SnNiAgSc (space group F-43m) was studied in PBEsol+DMFT, where its γel equals 4.512 mJ/(mol K²).
AlW6Nb (space group P4/mmm) (biaxial ε∥ = +0.8%, (001) plane) was studied in PBEsol+DMFT, where its γel equals 15.568 mJ/(mol K²).
Within PBEsol+DMFT, Y2NiGa (space group P4/mmm) (on the lattice of Sc2NiGa) is found to have a γel of 5.008 mJ/(mol K²).
PtRu (space group P-3m1) was studied in PBEsol+DMFT, where its γel equals 7.688 mJ/(mol K²).
cubic MoSrO3 (space group Pm-3m) was studied in PBEsol+DMFT, where its γel equals 7.545 mJ/(mol K²). Experiment gives MoSrO3 (Imma) a Sommerfeld coefficient of 7.9 mJ/(mol K²) (roughly, from the heat capacity, on single crystals).
Fe6ZrGe6 (space group P6/mmm) was studied in PBEsol+DMFT (remark: not the ground state), where its γel equals 176.0 mJ/(mol K²).
1T-VS2 (-1.2% [11-20] uniaxial strain) was studied in PBEsol+DMFT, where its γel equals 9.177 mJ/(mol K²).
Sn2AuPd9 (space group P4/mmm) was studied in PBEsol+DMFT, where its γel equals 11.46 mJ/(mol K²).
Within PBEsol+DMFT, NiGaLa2B2N2 (space group P-4m2) is found to have a γel of 6.616 mJ/(mol K²).
CoTa (space group Pm-3m) (-3% equibiaxial strain in (001), other strain components zero) was studied in PBEsol+DMFT (remark: not the ground state), where its γel equals 10.548 mJ/(mol K²).
Within PBEsol+DMFT, Rh3La2Ge (space group R-3m) (biaxial ε∥ = -1.5%, (0001) plane) is found to have a γel of 8.070 mJ/(mol K²).
A (110) film of Co2Pt (about 7 Å thick ({100} on the underlying cubic axes), with Rh for the outermost Co) was studied in PBEsol+DMFT, where its γel equals 35.91 mJ/(mol K²).
a (1 0 0)-oriented RuCaAsF surface (space group P4/nmm) (t_film = 6.0 Å) was studied in PBEsol+DMFT, where its γel equals 4.924 mJ/(mol K²).
a (0 0 1)-oriented Ni2PdCo2 surface (space group I4/mmm) (t_film = 8.8 Å) was studied in PBEsol+DMFT, where its γel equals 236.90 mJ/(mol K²).
Within PBEsol+DMFT, Ni2PdCo5 (space group R3m) is found to have a γel of 130.80 mJ/(mol K²).
Within PBEsol+DMFT, a (1 0 0)-oriented TiLaO3 surface (space group C2/m) (t_film = 13.1 Å) is found to have a γel of 3.465 mJ/(mol K²).
TiMoRu3Co3 (space group P-4m2) was studied in PBEsol+DMFT, where its γel equals 28.208 mJ/(mol K²).
Within PBEsol+DMFT, a (100)-cut slab of Al2GaPdLa (t_film ≈ 9 Å, surface ∥ parent {100}_tet) is found to have a γel of 7.780 mJ/(mol K²).
Within PBEsol+DMFT, Au2Ni (space group I4/mmm) is found to have a γel of 7.866 mJ/(mol K²).
a (1 1 0)-oriented CuPdHf2 surface (space group P4/mmm) (t_film = 4.6 Å) was studied in PBEsol+DMFT, where its γel equals 16.016 mJ/(mol K²).
Within PBEsol+DMFT, TiW2N3 (space group Cm) is found to have a γel of 4.806 mJ/(mol K²).
Within PBEsol+DMFT, Cr2TaZrC4 (space group P2/m) (on the lattice of Cr2TaNbC4) is found to have a γel of 37.888 mJ/(mol K²).
ZnCoBa2N (space group P4/mmm) was studied in PBEsol+DMFT, where its γel equals 9.550 mJ/(mol K²).
Within PBEsol+DMFT, HfNbN2 (space group P63/mmc) is found to have a γel of 5.044 mJ/(mol K²).